First-principles data

Si channel with a Hf0.8Mg0.2O1.8 dielectric by dielectric-dependent PBE0 (remark: a learned potential made the glass; this method failed its lab check) => computed insulator gap 6.188 eV
AuBaLaO4 [I4mm] by r2SCAN+D4 => volume 16 Å³/atom
LaCuOSe(101)/Si(100) interface by r2SCAN+rVV10 with HSE06 band edges => valence offset (film less substrate) -0.836 eV, conduction offset (film less substrate) 0.672 eV
In2O3 (indium sesquioxide) [Cmc21], ε_biax = +1.5% in the (001) plane by PET-MAD-S 1.6 (machine-learned potential) => volume 20 Å³/atom [lab value: unstrained In2O3 (R-3c): volume = 12.61 Å³/atom (diffraction)]
CaAg2In3 [Immm] by r2SCAN => colour CIELAB (L*) 89, colour CIELAB (a*) 0.00, colour CIELAB (b*) 3, colour CIELAB (C*) 3
Sb2AsSe2 [C2/m] by HSE06 => computed band gap 0.5 eV
Ba2Cu2Se5Th [C2/m], T/K = 300 by r2SCAN+rVV10 => median free path (heat carriers) 28 nm, median speed (heat carriers) 1.8 km/s, median lifetime (heat carriers) 14 ps
Br2Cl5Pb2Rb3 [I4/mmm] by r2SCAN shifted to the HSE06 gap with spin–orbit coupling => computed onset above band gap 0.00 eV, onset of direct absorption at 10 per μm 3.40 eV, direct absorption at 589 nm 2.7 per μm, efficiency of an ideal solar cell 0.5 μm thick by direct absorption 21.3 %
Ni2SiZr [P63/mmc] by r2SCAN => formation energy -0.8 eV/atom
InScYZn [P-43m] by r2SCAN+SOC (remark: doubtful: it includes the strain energy of another functional's geometry) => energy relative to the F-43m order -8.390 meV/atom
La4GaTeS2 [P2/m] by r2SCAN+rVV10 => interband ε2 (3 eV) 4.4, interband ε2 (5 eV) 7.4
CsCuNpS3 [Cmcm], uniaxial [010] strain of +3%, laterally clamped by PBEsol => magnetic moment 0.5 μB/atom